DFT results

Q: What does r2SCAN give for Ta2O5 in Cmmm, orthorhombic (at 3 GPa)?
A: The volume is 13.6 Å³/atom.
Measurements on Ta2O5 (Pmmm) at ambient pressure find a volume of 12.73 Å³/atom (diffraction).

Q: What does PBEsol give for CoPt2Ni8 in C2/m?
A: The volume is 11.3 Å³/atom.

Q: What does r2SCAN give for Sc3O in P6_3/mcm, hexagonal?
A: The volume is 18.3 Å³/atom.

Q: What does r2SCAN+rVV10 give for PbBaTe2 in P4_12_12, tetragonal?
A: The volume is 39.5 Å³/atom.

Q: What does LDA give for CuC2As3 in Cmcm, orthorhombic?
A: The volume is 15.2 Å³/atom.

Task: estimate the r2SCAN result for orthorhombic Ni2Si (-0.75% biaxial strain in the (100) plane).
Answer: volume 10.6 Å³/atom
In experiments on unstrained Ni2Si (Pnma), the volume is 10.92 Å³/atom (diffraction).

Q: What does r2SCAN+rVV10 give for AcCeCs2Se4 in P2/m, monoclinic?
A: The volume is 36.6 Å³/atom.

Q: What does r2SCAN-L give for MnCN2 in P6_3/mmc, hexagonal (remark: not the ground state)?
A: The volume is 11.5 Å³/atom.

Q: What does SG4 give for Ta2LiNaO6 in R3, rhombohedral (R3 order with 50% unlike pairs)?
A: The volume is 12.4 Å³/atom.

Q: What does r2SCAN+U give for Mn2VO5H in Pnma, orthorhombic?
A: The volume is 11.6 Å³/atom.
Measurements on it find a volume of 11.62 Å³/atom (293 K, diffraction).

Q: What does HSE06 give for CrVMoTaC2 in Pm, monoclinic (1 + 1 superlattice)?
A: The volume is 11.5 Å³/atom.

Q: What does r2SCAN give for Mn2ScBC in Cmcm, orthorhombic?
A: The volume is 10.9 Å³/atom.